Calculated properties

Crystal, Symmetry, Case, experiment, Method, Remark, Theoretical bandgap energy [eV]
Ba2H2O2ClBr, P3m1, -, -, hybrid DFT (HSE06), -, 5.85
ZnTe, P42/mnm, +3% shear strain between [110] and [001], unstrained ZnTe (F-43m): band gap = 2.26 eV (bulk), hybrid DFT (HSE06), -, 2.21
CaGa2Sb2, P6_3/mmc, -, -, hybrid DFT (HSE06), -, 0.00
C20H16, P-1, -, -, HISS, -, 4.08
Hg5BeSe2Te4, P3m1, -, -, hybrid DFT (HSE06), -, 0.00
TlAlO2, Ima2, -, -, hybrid DFT (HSE06), -, 3.73
YAg3Te3, R-3, -, -, DD-r²SCANH with spin-orbit coupling, -, 1.64
HfS, P6_3/mmc, -, -, hybrid DFT (HSE06), -, 0.00
VWO4, I41md, -, -, r²SCAN+U, -, 0.56
HfPt2Ga, P6_3/mmc, -, -, optB88-vdW, -, 0.00
Al7N2P4As, R3m, -, -, DFT (r2SCAN), doubtful: the gap is so narrow that the bands may be crossed or inverted, 0.13
CaSiTeO6, P-6c2, +4.5% uniaxial strain parallel to [0001], -, r²SCAN+D3(BJ)-ATM, -, 4.33
CaIrAuGa2, P4/nmm, -, -, DFT (r2SCAN), -, 0.00
Tc3Si2Te6, P-31c, -, -, hybrid DFT (HSE06), "doubtful: a missing or small moment may come from starting with too little spin, or none", 0.00
ZnMoS4, I-4, -, -, hybrid DFT (HSE06), -, 1.02
Ta2Zn3Al3, Pmmm, -, -, hybrid DFT (HSE06), -, 0.00
Ba2Bi3, Immm, "+2% biaxial strain in (001), no Poisson relaxation", "unstrained Ba2Bi3 (Immm): band gap = 0 eV (a metal, no gap)", r²SCAN+D3(BJ), -, 0.00
RaSr2Mn2Si4O14, C2, -, -, hybrid DFT (HSE06), -, 3.52
Ca2Ir3Pb, R-3m, -, -, DFT (r2SCAN), -, 0.00
Cs8Sb2Te, Immm, -, -, hybrid DFT (HSE06), -, 1.10
YRuAsO, P4/nmm, -, -, hybrid DFT (HSE06), -, 0.00
Co5Cu2Ti7, P4/mmm, -, -, BEEF-vdW, -, 0.00
vaterite-type YBO3, C2/c, -, -, DFT (r2SCAN), -, 5.98
SbS2, P2_1, -, -, G0W0 with spin-orbit coupling, -, 1.90